HSE06 hybrid DFT run on Al2BN2P [Imm2], on the lattice of Ga2BN2P finished: calculated energy gap = 1.92 eV
vdW-DF-cx run on hexagonal Zr3Ir2AuAl3 (10-10) surface [P-62m, #189], 18.9 Å slab finished: calculated energy gap = 0.00 eV
MVS run on hexagonal SnHBr3 [P63, #173] finished: calculated energy gap = 4.25 eV
HSE06 hybrid DFT run on monoclinic Hf3ZrO8 [P2, #3] finished: calculated energy gap = 6.24 eV
r2SCAN+D3(BJ) run on orthorhombic MoReS3Te [Pmn21, #31] finished: calculated energy gap = 0.00 eV
HSE06 hybrid DFT run on hexagonal Zr3SiC2 [P63/mmc, #194] finished: calculated energy gap = 0.00 eV
r2SCAN meta-GGA run on Y2Pd5Ga3 [Cmc21] finished: calculated energy gap = 0.00 eV
HSE06 hybrid DFT run on orthorhombic CsYMo2O8 [Pccm, #49] finished: calculated energy gap = 4.99 eV
HSE06 hybrid DFT run on triclinic Rb5PuO4 [P-1, #2] finished: calculated energy gap = 0.22 eV
HSE06 hybrid DFT run on monoclinic CsPuCl14 [C2, #5] finished: calculated energy gap = 0.00 eV
HSE06 hybrid DFT run on triclinic Na2Li2MoO4 [P-1, #2] finished: calculated energy gap = 1.95 eV
BLYP run on rhombohedral Sn3GeSi [R3m, #160] finished: calculated energy gap = 0.00 eV
HSE06 hybrid DFT run on trigonal K3InV2O8 [P-3m1, #164] finished: calculated energy gap = 5.08 eV
HSE06 hybrid DFT run on orthorhombic aluminium tungstate finished: calculated energy gap = 6.12 eV
r2SCAN meta-GGA run on La4In2O [I4/mmm] finished: calculated energy gap = 0.00 eV
r2SCAN+rVV10 run on orthorhombic C3H4BrN3O3Pb [Pna21, #33] finished: calculated energy gap = 3.44 eV
vdW-DF-C09 run on scheelite-type calcium molybdenum oxide [I41/a, #88], (110)-plane biaxial strain: +0.5% finished: calculated energy gap = 3.15 eV [experimental value: unstrained CaMoO4 (tetragonal scheelite, I41/a): band gap 3.79 eV (powder, UV-vis diffuse reflectance)]
HSE06 hybrid DFT run on monoclinic Na8P2S [C2/m, #12] finished: calculated energy gap = 1.11 eV
HSE06+D3 run on orthorhombic RbInI2 [Pnma, #62] finished: calculated energy gap = 1.34 eV
HSE06 hybrid DFT run on trigonal RbNaMnCl6 [P312, #149] finished: calculated energy gap = 2.39 eV
r2SCAN meta-GGA run on Sc5Rh2In4 [Pbam] finished: calculated energy gap = 0.00 eV
HSE06 hybrid DFT run on monoclinic Ag2SeCl [P21/c, #14] finished: calculated energy gap = 1.38 eV
r2SCAN meta-GGA run on tetragonal Sr2NbO4 [I4/mmm, #139] finished: calculated energy gap = 0.00 eV
HSE06 hybrid DFT run on hexagonal Ti6PdSe2 [P-62m, #189] finished: calculated energy gap = 0.00 eV